Computed values

PBEsol+DMFT predicts that IrNiCu (P3m1, #156) has an electronic specific heat coefficient of 13.557 mJ/(mol K²).

PBEsol+DMFT predicts that La₂NiCuSi₄ (Amm2, #38) has an electronic specific heat coefficient of 5.056 mJ/(mol K²).

r2SCAN gives SrCa₃Al₈ (R3m, #160) a distance to the convex hull of 11 meV atom⁻¹, a cohesive energy Ec of 3.40 eV atom⁻¹, a N(EF) of 0.43 per eV per atom, a bare Sommerfeld coefficient of 12.1 mJ/(mol K²) and a mass per unit volume of 2.69 g/cm³.

r2SCAN predicts that Sc₃Zn₂Al (Cmmm, #65) has a distance to the convex hull of 0.0 meV atom⁻¹, a cohesive energy Ec of 3.54 eV atom⁻¹, a N(EF) of 0.79 per eV per atom, a bare Sommerfeld coefficient of 11.22 mJ/(mol K²) and a mass per unit volume of 4.32 g/cm³.

PBEsol+DMFT gives GdTiO₃ (Pnma, #62) an electronic specific heat coefficient of 22.930 mJ/(mol K²).

PBEsol+DMFT gives CoB (Pnma) (-1.5% biaxial strain in the (010) plane) an electronic specific heat coefficient of 0.460 mJ/(mol K²). Experimentally, unstrained CoB (Pnma) has a Sommerfeld coefficient of 0.66 mJ/(mol K²).

a learned potential, harmonic, at constant volume, without any electrons' part, on a structure that the potential relaxed and DFT didn't gives Ag₃ZnIn (P2₁3, #198) a harmonic vibrational heat capacity at T = 298 K using a machine-learning force field (MLFF) of 121.5 J/(mol K).

r2SCAN gives ZrZn₁₆ (Cmcm, #63) a distance to the convex hull of 22 meV atom⁻¹, a cohesive energy Ec of 1.81 eV atom⁻¹, a N(EF) of 0.22 per eV per atom, a bare Sommerfeld coefficient of 9.0 mJ/(mol K²) and a mass per unit volume of 7.45 g/cm³.

PBEsol+DMFT gives a (100)-oriented HfPd₂Si₂ surface (I4/mmm, #139) (3.9 Å film) an electronic specific heat coefficient of 3.635 mJ/(mol K²).

r2SCAN predicts that BaLaCo₄As₄ (P4/mmm, #123) has a distance to the convex hull of 36 meV atom⁻¹, a cohesive energy Ec of 4.32 eV atom⁻¹, a N(EF) of 0.55 per eV per atom, a bare Sommerfeld coefficient of 13.0 mJ/(mol K²) and a mass per unit volume of 7.24 g/cm³.

PBEsol+DMFT gives NbRh₂Zn (Fm3̄m, #225) an electronic specific heat coefficient of 8.312 mJ/(mol K²).

PET-OMAD-S (machine-learned potential) gives Sc2Se3 (P21/m) a lowest zone-centre optic mode frequency (negative when imaginary) of 61.93 1/cm, a linear CTE α_avg (300 K) of 12.34 ppm/K, a thermodynamic Grüneisen parameter γth at 300 K of 0.867, a constant-pressure heat capacity at 300 K of 118.85 J/(mol K) and an entropy at 298.15 K of 174.00 J/(mol K).

r2SCAN predicts that La3MgAl2 (P-3m1) has a distance to the convex hull of 43 meV atom⁻¹, a cohesive energy Ec of 3.76 eV atom⁻¹, a N(EF) of 0.59 per eV per atom, a bare Sommerfeld coefficient of 8.34 mJ/(mol K²) and a mass per unit volume of 4.75 g/cm³.

r2SCAN predicts that La4Mg3 (I4/mmm) has a distance to the convex hull of 71 meV atom⁻¹, a cohesive energy Ec of 3.02 eV atom⁻¹, a N(EF) of 0.96 per eV per atom, a bare Sommerfeld coefficient of 15.82 mJ/(mol K²) and a mass per unit volume of 4.68 g/cm³.

PET-MAD, anharmonic (SCPH), at 300 K, on a structure that the potential relaxed and DFT didn't gives cubic BaZrO₃ (temperature: 300) a SCPH atomic volume at 300 K using a machine learning interatomic potential of 14.97 Å3/atom and a SCPH vibrational entropy S_vib at 300 K (MLIP) of 124.5 J/(mol K). Experiment gives BaZrO3 (Pm-3m) a volume of 14.73 Å³/atom (diffraction) and a standard entropy of 124.7 J/(mol K) (cubic perovskite, powder, 298 K, low-temperature heat capacity calorimetry).

r2SCAN predicts that BaGe₂O₅ (Cmce, #64) has a S_vib at 50 K of 10.4 J/(mol K), a S_vib at 100 K of 37.6 J/(mol K), a S_vib at 200 K of 98.4 J/(mol K), a S_vib at 298 K of 151.2 J/(mol K), a S_vib at 600 K of 268.8 J/(mol K) and a S_vib at 1000 K of 365.6 J/(mol K).